Formula & Space group & Case & Theory & Remark & Result & expt. \\
\hline
YbCu$_{4}$Al$_{8}$ & I4/mmm & - & r2SCAN & - & resistivity times mean free path along worst axis 19.7 ×10⁻¹⁶ Ω m² & - \\
CaWO$_{4}$·2H$_{2}$O & C2/c & - & r²SCAN+rVV10 & - & energy above hull 56 meV/atom; cohesive energy 5.02 eV/atom; density 3.87 g/cm³; formation energy with spin-orbit coupling -1.930 eV/atom & - \\
Ba4Ag2Mn2O2(AsO3)(AsO4)3 & P1 & - & r²SCAN+U & - & energy above hull 47 meV/atom; density 5.44 g/cm³ & - \\
Sr2NiIrAl4 & No. 38 & - & r2SCAN & - & plasma frequency 3.75 eV; rms Fermi velocity 4.86 ×10⁵ m/s; resistivity times mean free path 18.4 ×10⁻¹⁶ Ω m²; lowest plasma frequency 2.66 eV; highest plasma frequency 4.63 eV; resistivity times mean free path along best axis 12.6 ×10⁻¹⁶ Ω m² & - \\
a-Si$_{0.9}$Mg$_{0.1}$O$_{x}$N$_{y}$ (N/(N+O) = 0.16) & - & - & r²SCAN+rVV10 & a learned potential made the glass; this method failed its lab check; its conductivities tend to be low & Allen-Feldman thermal conductivity at 300 K 1.05 W/(m K); thermal diffusivity at 300 K 0.558 mm²/s & - \\
BN & F$\bar{4}$3m & Be$_{B}$-V$_{N}$ complex & r2SCAN & v_N can rearrange into a lower defect & binding energy (positive if they attract) (Be_B(-1) + v_N(+3) → Be_B–v_N(+2)) 2.42 eV; binding energy (positive if they attract) (Be_B(-1) + v_N(+2) → Be_B–v_N(+1)) 1.90 eV; binding energy (positive if they attract) (Be_B(-1) + v_N(+1) → Be_B–v_N(0)) 1.35 eV; binding energy (positive if they attract) (Be_B(-1) + v_N(0) → Be_B–v_N(-1)) 0.83 eV & - \\
MgPt$_{2}$Al & P4/mmm & - & PET-OMAD-S (machine-learned potential) & without LO-TO splitting & highest zone-center phonon frequency 342 cm-1 & - \\
MnCoGe & P3m1 & - & r2SCAN & without LO-TO splitting & highest zone-center phonon frequency 284 cm-1 & - \\
Ca$_{4}$Pd$_{4}$LiZn & C2/m & - & PBEsol & - & lowest optical phonon at the zone centre (negative if imaginary) 77.16 cm⁻¹ & - \\
scheelite ScVO$_{4}$ & - & (001) biaxial strain, ε = -1.5% & HSE06 & - & calculated band gap 4.03 eV & unstrained ScVO4 (I41/amd): optical gap 3.49 eV (77 K, lowest band of the luminescence excitation spectrum) \\
titanite-type CaSi$_{2}$O$_{5}$ & - & - & r2SCAN & - & bulk modulus 181 GPa & bulk modulus 178.2 GPa (titanite structure, A2/a, isothermal, high-pressure phase, K' fixed at 4, high-pressure X-ray diffraction) \\
Eu$_{2}$Zn$_{2}$GeSi & P$\bar{6}$m2 & - & r2SCAN & - & site moments (Eu) 6.81 μB; site moments (Ge) -0.06 μB; site moments (Si) -0.07 μB & - \\
La2YScS6 & P21/c & - & r2SCAN & - & elastic constant (C44) 42.8 GPa; elastic constant (C55) 23.6 GPa; elastic constant (C66) 40.1 GPa; elastic constant (C15) 0.0 GPa; elastic constant (C25) 3.3 GPa; elastic constant (C35) -4.1 GPa & - \\
C12H44Cl12In2N6O4 & P-1 & - & r²SCAN + spin-orbit coupling & - & valence spin splitting 0.00 meV; valence spin splitting coefficient α 0.00 eV Å; conduction spin splitting 0.00 meV; conduction spin splitting coefficient α 0.00 eV Å & - \\
SrCuSi$_{3}$ & I4mm & - & r2SCAN & - & electrons per atom (filled shells, Cu 3d) 9.7; band centre from the Fermi level (filled shells, Cu 3d) -4.09 eV; electrons per atom (filled shells, Si 3p) 3.0; band centre from the Fermi level (filled shells, Si 3p) -3.85 eV & - \\
Yb$_{2}$Zn(SO$_{4}$)$_{2}$(TeO$_{3}$)$_{2}$ & P$\bar{1}$ & - & r2SCAN & - & nearest neighbours (S–O) 1.47 Å; nearest neighbours (Te–O) 1.87 Å; nearest neighbours (Zn–O) 2.02 Å; nearest neighbours (Yb–O) 2.21 Å & - \\
KTaO3 & Pm-3m & started as P4mm & HSE06 & - & volume 12.7 Å³/atom & volume 12.69 Å³/atom (298 K, diffraction) \\
Fe3Pt4Cu & P4/mmm & - & r2SCAN & - & shear modulus 86 GPa; Young's modulus 229 GPa & - \\
Ba$_{2}$SnS$_{3}$F$_{2}$ & Pnma & - & Boltzmann equation in r²SCAN & - & share of the lattice thermal conductivity that is tunnelling between modes at 300 K by the Boltzmann equation in r2SCAN 7.02 %; ratio of the lattice thermal conductivity in r2SCAN at 300 K in the best direction to that in the worst 1.52; lattice thermal conductivity in r2SCAN at 300 K in the worst direction 1.98 W/(m K); mean width of the phonons, as a share of their frequency, in r2SCAN at 300 K 2.1 %; mean lattice thermal conductivity at 300 K by the Boltzmann equation in r2SCAN 2.46 W/(m K) & - \\
MgHg$_{4}$Te$_{5}$ & I$\bar{4}$m2 & Zn$_{i}$ & r²SCAN+rVV10 & - & change of the cell's net moment with one Zn atom added 0.00 μB & - \\
LaNi$_{2}$Sn$_{2}$ & P4/nmm & - & r2SCAN & - & net magnetic moment 0.00 μB/atom & - \\
C$_{16}$H$_{20}$CoMo$_{6}$N$_{6}$O$_{22}$ & P$\bar{1}$ & - & r²SCAN+rVV10 & - & mean Bader charge (Co) 1.50 e; mean Bader charge (Mo) 2.78 e; mean Bader charge (C) 0.25 e; mean Bader charge (O) -1.03 e; mean Bader charge (N) -0.97 e; mean Bader charge (H) 0.31 e & - \\
RbAuPaSe$_{3}$ & Cmcm & - & r²SCAN+rVV10 & - & energy above hull 48 meV/atom; cohesive energy 4.55 eV/atom; density 7.31 g/cm³; formation energy with spin-orbit coupling -1.276 eV/atom & - \\
Ca$_{2}$YbRuO$_{6}$ & P2$_{1}$/c & at 600 kelvin & r2SCAN & - & median free path (heat carriers) 17 nm; median speed (heat carriers) 3.2 km/s; median lifetime (heat carriers) 3.7 ps & - \\
Sr$_{2}$ZnTeO$_{6}$ & C2/m & hole carriers & r²SCAN + spin-orbit coupling & - & Seebeck coefficient at 600 K (doping 1e+18 per cm³) 798 μV/K; Seebeck coefficient at 600 K (doping 1e+19 per cm³) 600 μV/K; Seebeck coefficient at 600 K (doping 1e+20 per cm³) 402 μV/K; Seebeck coefficient at 600 K (doping 1e+21 per cm³) 209 μV/K & - \\
K$_{2}$SnAs$_{2}$Se$_{6}$ & P$\bar{3}$ & - & r²SCAN+rVV10 shifted to the HSE06 gap & - & refractive index at 589 nm (across c) 3.18; refractive index at 589 nm (along c) 2.56 & - \\
Be2Si2PSb3 & C2 & - & HSE06 & - & lowest optical phonon at the zone centre (negative if imaginary) 96.96 cm⁻¹ & - \\
Ba$_{2}$CaBi$_{2}$ & Cmc2$_{1}$ & - & r²SCAN+rVV10 and r²SCAN & - & electron Frohlich coupling 1.02; electron polaron binding 14 meV; electron polaron mass 0.43 m_e; mean longitudinal polar phonon 14 meV & - \\
ThMgSi$_{2}$ & I4$_{1}$/amd & - & r2SCAN & - & net magnetic moment 0.00 μB/atom & - \\
AlAmO$_{3}$ & I4/mcm & - & r2SCAN & - & magnetisation 1.33 T; spin polarisation at Fermi level 100 % & - \\
Li$_{2}$HgGeS$_{3}$Se & P1 & ordered P1 structure with 50% unlike-atom pairs & SevenNet-0 (machine-learned potential) & - & transverse speed of sound in a polycrystal 1.738 km/s; elastic Debye temperature 203.5 K & - \\
Sr2SnO4 & P42/ncm & -0.5% uniaxial strain along [001] & PBEsol & - & calculated band gap 2.88 eV & unstrained Sr2SnO4 (Cmce): optical gap 4.6 eV (roughly, at an unstated temperature, by optical absorption) \\